Within r²SCAN, rhombohedral Ir2V3Ti3 (space group R32) is found to have a field gradient Vzz (Ti) of 4.29 ×10²¹ V/m², a field gradient's asymmetry (Ti) of 0.05, a quadrupole coupling size (Ti) of 25.7 MHz, a highest NQR line (Ti) of 5.50 MHz, a field gradient Vzz (V) of 3.12 ×10²¹ V/m² and a field gradient's asymmetry (V) of 0.03.

Within HSE06, Sb vacancy in RhSbP (space group P21/c) is found to have a transition level above valence band (0/-1) of 0.46 eV and a transition level below conduction band (0/-1) of 0.27 eV.

tetragonal AlZn3Pd4La2 (space group P-4m2) was studied in r²SCAN, where its absorption of a small sphere in water (400 to 700 nm) equals 26 μm²/μm³ and its absorption of a small sphere in water (700 to 1350 nm) equals 4.9 μm²/μm³.

trigonal In4Sr3Ba2 (space group P-3m1) was studied in r²SCAN (remark: metallic, and in good metals electrons carry most of the heat), where its bulk over shear modulus equals 2.51, its longitudinal sound speed equals 2.72 km/s, its transverse sound speed equals 1.39 km/s, its mean sound speed equals 1.55 km/s, its Debye temperature equals 137 K and its minimum lattice thermal conductivity equals 0.27 W/(m K).

antifluorite K2S(111) on top of tetragonal GeO2(101) was studied in r2SCAN+rVV10, where its work of separation equals 0.45 J/m² and its shortest distance across equals 2.74 Å.

Hf3CuN (space group Cmcm) was studied in r²SCAN, where its theoretical band gap equals 0.00 eV.

Within HSE06, orthorhombic CrRb2Cl3F (space group Immm) is found to have a sizes of the largest moments within atomic spheres (Cr) of 3.14 μB.

Within r²SCAN, Ca2IrZn3 (space group P63/mmc) is found to have a shear modulus of 33.2 GPa, a Young's modulus of 86.8 GPa, a Poisson ratio of 0.31, a density of 7.00 g/cm³, a hydrostatic bulk modulus of 73.9 GPa and a universal anisotropy index of 0.31.

triclinic C18H26N6O10 (space group P-1) was studied in r2SCAN+rVV10, where its mean Bader charge (C) equals 0.63 e, its mean Bader charge (H) equals 0.24 e, its mean Bader charge (O) equals -1.24 e and its mean Bader charge (N) equals -0.87 e.

Ba6SbSe4 (space group Cmcm) was studied in r2SCAN+rVV10, where its net spin moment (with spin-orbit coupling) equals 0.95 μB per formula unit.

Within r²SCAN, β-copper divanadate (space group C2/c) is found to have a specific heat at 300 K of 0.596 J/(g K).

Within r²SCAN, hexagonal Zn2IrMg3Y3 (space group P-62m) is found to have a field gradient Vzz (Y) of 2.88 ×10²¹ V/m², a field gradient's asymmetry (Y) of 0.85, a field gradient Vzz (Mg) of 1.02 ×10²¹ V/m², a field gradient's asymmetry (Mg) of 0.13, a quadrupole coupling size (Mg) of 4.91 MHz and a highest NQR line (Mg) of 1.47 MHz.

Na2MnGe2Se6 (space group I4/mcm) was studied in BLYP, where its lattice constant a equals 8.227 Å and its lattice constant c equals 19.729 Å. Experiment gives it a = 7.772, c = 19.077 Å (153 K, diffraction).

orthorhombic POF (space group Pna21) was studied in r2SCAN + SOC, where its valence spin splitting equals 0.00 meV and its conduction spin splitting equals 0.00 meV.

tetragonal CrV7 (space group I4/mmm) was studied in r2SCAN + SOC, where its magnetic anisotropy constant equals 0.0035 MJ/m³ and its magnetic anisotropy energy equals 0.0011 meV per magnetic atom.

tetragonal AlHfC2 (space group P4/mmm) was studied in MS0, where its formation energy equals -0.04 eV per atom.

Within r2SCAN+rVV10, the orthorhombic FeBaF4 (041) surface (space group Cmc21) (remark: may be polar) is found to have a surface energy of 0.62 J/m².

rock-salt zinc monoxide (space group Fm-3m) (+0.5% [001] uniaxial strain) was studied in AM05, where its lowest optical phonon at the zone centre (negative if imaginary) equals 190.4 cm⁻¹.

Within r2SCAN shifted to the HSE06 gap, monoclinic Sr2SnO8H8 (space group P21/c) is found to have an onset of direct absorption at 1 per μm of 5.87 eV, a theoretical onset above band gap of 0.09 eV, an onset of direct absorption at 10 per μm of 6.86 eV, a direct absorption at 589 nm of 0.00 per μm and an efficiency of an ideal solar cell 0.5 μm thick by direct absorption of 0.0 %.

Within LDA, a (001) thin film of BiZrSc (approximately 8 Å thick, indexed in the ordered unit cell, with Hf on the outermost Sc sites) is found to have a density of states within about 0.2 eV of the Fermi level of 1.132 states/eV per atom.

monoclinic C6H8N4O2 (space group P21/c) was studied in HSE06, where its theoretical least direct gap equals 1.23 eV and its theoretical band gap with spin-orbit coupling equals 1.20 eV.

Within r2SCAN+U, trigonal NpInCaCl6 (space group P-31c) is found to have a mean Bader charge (Ca) of 1.60 e, a mean Bader charge (In) of 0.85 e, a mean Bader charge (Np) of 2.12 e and a mean Bader charge (Cl) of -0.76 e.

Within r²SCAN, orthorhombic NiFe3 (space group Immm) is found to have an absorption of a small sphere in water (400 to 700 nm) of 17 μm²/μm³ and an absorption of a small sphere in water (700 to 1350 nm) of 5.0 μm²/μm³.

tetragonal ZnAu5Sr (space group I-4m2) was studied in PET-OMat-S (machine-learned potential), where its formation energy equals -0.44 eV per atom.

orthorhombic FeLi6F8 (space group Immm) was studied in r2SCAN+U shifted to the HSE06 gap, where its refractive index at 589 nm (along a) equals 1.44, its refractive index at 589 nm (along b) equals 1.43 and its refractive index at 589 nm (along c) equals 1.43.

Within PBEsol, Cs2WOBr3Cl2 (space group Fmm2) is found to have an energy of mixing from Cs2WOBr5 and Cs2WOCl5 in the I4mm structure of 3.320 meV/atom.

tetragonal Pd2Nb (space group I4/mmm) was studied in r²SCAN, where its states at the Fermi level equals 0.57 per eV per atom.

Within HSE06 + SOC, hole transport in orthorhombic ordered Hg0.5Cd0.5S (space group Pmn21) is found to have a Seebeck coefficient at 600 K (doping 1e+18 per cm³) of 642 μV/K, a Seebeck coefficient at 600 K (doping 1e+19 per cm³) of 445 μV/K, a Seebeck coefficient at 600 K (doping 1e+20 per cm³) of 258 μV/K and a Seebeck coefficient at 600 K (doping 1e+21 per cm³) of 107 μV/K.

Within r²SCAN, a dilute Zr(W) center in hP12-tungsten diboride (space group P63/mmc) is found to have a heat of solution at saturation of 1.17 eV and a change of volume of 4.9 Å³ per solute atom.

Within HSE06, trigonal MgCaBaCl6 (space group P-31c) is found to have a theoretical band gap of 6.94 eV.

monoclinic Pd3RhGe4 (space group Pm) was studied in r²SCAN, where its absorption of a small sphere in water (400 to 700 nm) equals 13 μm²/μm³ and its absorption of a small sphere in water (700 to 1350 nm) equals 5.5 μm²/μm³.

Zr3Cu9Al2 (space group Immm) was studied in r²SCAN, where its mean Bader charge (Zr) equals 1.61 e, its mean Bader charge (Cu) equals -0.84 e and its mean Bader charge (Al) equals 1.34 e.